First-principles data

1. lanthanum silver carbide (La₆Ag₂C) in P2₁/c, no. 14: DFT-r2SCAN volume 30.8 Å³/atom
2. KGe₃SbO₉ in P-6c2, no. 188: DFT-r2SCAN volume 15.1 Å³/atom
3. Sc2CrGaC in P4/mmm: DFT-r2SCAN volume 16.0 Å³/atom
4. Y₂Fe₂Ga intermetallic in Immm, no. 71: DFT-PBEsol volume 17.9 Å³/atom
5. Ti₈Fe₆IrPt intermetallic in I4/mmm, no. 139, biaxially strained by -3% in the (110) plane: DFT-PBEsol volume 12.7 Å³/atom
6. Ca₆RhAg₅ intermetallic in Cmmm, no. 65: DFT-r2SCAN volume 24.0 Å³/atom
7. Rb2Cu2GeCl6 in C2/m: r2SCAN+rVV10 volume 26.3 Å³/atom
8. Ba7Cr(BO3)6 in P-1: r2SCAN+U volume 14.6 Å³/atom
9. Ba₂AuIn intermetallic in P4/mmm, no. 123: DFT-r2SCAN volume 35.4 Å³/atom
10. Ni5Pb in Cmmm: DFT-PBEsol volume 12.2 Å³/atom
11. HfZr₂Rh₂CuAl₃ in Amm2, no. 38: DFT-r2SCAN volume 16.8 Å³/atom
12. indium vanadium oxide (InV₇O₁₈) in C2, no. 5: r2SCAN+U volume 21.3 Å³/atom
13. Pb₂AgCuS₂F₂ in P-4m2, no. 115: DFT-r2SCAN volume 18.1 Å³/atom
14. NaAg₇Cr₈Zr₈S₃₂ in Fmm2, no. 42: DFT-r2SCAN volume 20.7 Å³/atom
15. HfPd3Au2 in Cmmm: DFT-PBEsol volume 16.0 Å³/atom
16. barium silver bismuth sulfide (BaAgBiS₃) in P2₁/m, no. 11: DFT-PBEsol volume 25.4 Å³/atom
17. Zr₂Sn₂S₅Se₃ in P3m1, no. 156, at p = 8 GPa: HSE06+D3 volume 20.5 Å³/atom
18. Zr₃SSe₅ in P3m1, no. 156: rVV10 volume 25.5 Å³/atom
19. SrZn₂Ga intermetallic in R-3m, no. 166: DFT-r2SCAN volume 22.7 Å³/atom
20. calcium magnesium zinc germanide (Ca₂Mg₃Zn₃Ge₃) in P-62m, no. 189: DFT-r2SCAN volume 20.5 Å³/atom
21. NiSi2 in Fm-3m: DFT-r2SCAN volume 13.0 Å³/atom [lab value: volume 13.17 Å³/atom (diffraction)]
22. La5YCu6 in Immm: DFT-r2SCAN volume 23.6 Å³/atom
23. ruthenium silicide (Ru₃Si) in P4/mmm, no. 123: DFT-r2SCAN volume 13.0 Å³/atom
24. SrCu₂Ga₅ intermetallic in Immm, no. 71: DFT-r2SCAN volume 17.8 Å³/atom
25. Cu₃Sb (copper(I) antimonide) in R-3m, no. 166: DFT-PBEsol volume 14.2 Å³/atom
26. Ca₂Ag₃InAl₄ intermetallic in P-4m2, no. 115: DFT-r2SCAN volume 21.3 Å³/atom
27. Ca₄N₄SeS in C2, no. 5: DFT-HSE06 volume 18.8 Å³/atom
28. rock salt hafnium(III) nitride in Fm-3m, no. 225: RPBE volume 12.0 Å³/atom [lab value: volume 11.53 Å³/atom (diffraction)]
29. cesium vanadium chloride (Cs₂VCl₄) in I4/mmm, no. 139: r2SCAN+U+rVV10 volume 30.5 Å³/atom
30. PtAg₂Au intermetallic in C2/m, no. 12: DFT-r2SCAN volume 16.7 Å³/atom
31. tialite (dialuminium titanium pentaoxide), biaxially strained by -2.4% in the (001) plane: DFT-PBEsol volume 9.9 Å³/atom
32. rubidium potassium thallium iodide (RbK₂Tl₃I₆) in C2/m, no. 12: DFT-HSE06 volume 46.5 Å³/atom